According to PBEsol, triclinic SnZn2SiSb3P [No. 1] has an E_form of -0.02 eV per atom.

According to r²SCAN, orthorhombic Rh2Ba6Se [No. 58] has an E_form of -0.63 eV per atom.

At the r2SCAN-L level, SbAs [R3m] shows an E_form of 0.01 eV per atom.

At the PET-OMat-S (machine-learned potential) level, BaEu4Na [P4/mmm] shows an E_form of 0.04 eV per atom.

At the PBEsol level, orthorhombic Ga3Ti10Sb3 [No. 42] shows an E_form of -0.57 eV per atom.

At the r2SCAN+rVV10 level, orthorhombic In2Ge2Te5 [No. 44] shows an E_form of -0.17 eV per atom.

According to r2SCAN+D3(BJ), tetragonal Mo2W4TiTa [No. 115] has an E_form of -0.11 eV per atom.

At the r²SCAN level, AgScSe2 [P-3m1] shows an E_form of -1.28 eV per atom.

According to MACE-MPA-0 (machine-learned potential), rhombohedral Ta3ZrBa4O12 [No. 166] has an E_form of -3.03 eV per atom.

At the WC level, tetragonal Ti2LaBaS5 [No. 123] (remark: doubtful: it includes the strain energy of another functional's geometry) shows an E_form of -1.92 eV per atom.

According to PET-MAD-S 1.6 (machine-learned potential), orthorhombic Al5CuTi2 [No. 65] has an E_form of -0.43 eV per atom.

At the r²SCAN level, triclinic W4CaSr3Ba8O24 [No. 2] shows an E_form of -3.01 eV per atom.

At the HSEsol level, orthorhombic InBa2SbSe5 [No. 36] shows an E_form of -1.35 eV per atom.

According to PBEsol, tetragonal PtSnS4 [No. 115] has an E_form of -0.46 eV per atom.

At the PBEsol level, trigonal V6N [No. 162] shows an E_form of -0.32 eV per atom.

At the RPA@PBEsol level, cubic GaNi3 [No. 225] (remark: doubtful: it includes the strain energy of another functional's geometry) shows an E_form of -0.27 eV per atom.

At the B3LYP level, triclinic In8MgBi8Sr7Ba8O48 [No. 1] shows an E_form of -1.97 eV per atom.

According to PBEsol, orthorhombic CrInFBrCl [No. 47] (3/3 superlattice) has an E_form of -1.19 eV per atom.

According to r2SCAN+rVV10, tetragonal EuSe2 [No. 140] has an E_form of -1.59 eV per atom.

At the r²SCAN level, tetragonal Co4Ta [No. 87] shows an E_form of -0.04 eV per atom.

According to r²SCAN, HfTi3Cu2 [P4mm] has an E_form of -0.11 eV per atom.

According to r²SCAN, CdHgZn8Se6Te4 [C2] has an E_form of -0.65 eV per atom.

According to r²SCAN, cubic CuCa3Ba [No. 221] has an E_form of -0.01 eV per atom.

According to HSE06, tetragonal Pt2Co5Mn [No. 139] (remark: doubtful) has an E_form of -0.46 eV per atom.

At the rMS-RPBEl level, hexagonal BiAgCa [No. 194] shows an E_form of -0.56 eV per atom.

According to r2SCAN+rVV10, Al5B2N5P2 [R3m] has an E_form of -0.52 eV per atom.

According to LDA, MoGe2 [C2/m] has an E_form of -0.17 eV per atom.

According to BLYP, orthorhombic HgSO4 [No. 31] has an E_form of -0.84 eV per atom. As measured, it has a formation enthalpy of -707.4 kJ/mol (powder, standard thermochemical table).

At the r²SCAN level, tetragonal Ga4BaGe3 [No. 123] shows an E_form of -0.20 eV per atom.

According to r²SCAN, monoclinic Ta2GeSi3 [No. 8] has an E_form of -0.30 eV per atom.

At the r²SCAN level, tetragonal AlGa2Zn9 [No. 123] shows an E_form of 0.06 eV per atom.

At the SevenNet-0+D3(BJ) (machine-learned potential) level, rhombohedral Au3La3SbP2H3 [No. 146] shows an E_form of -0.81 eV per atom.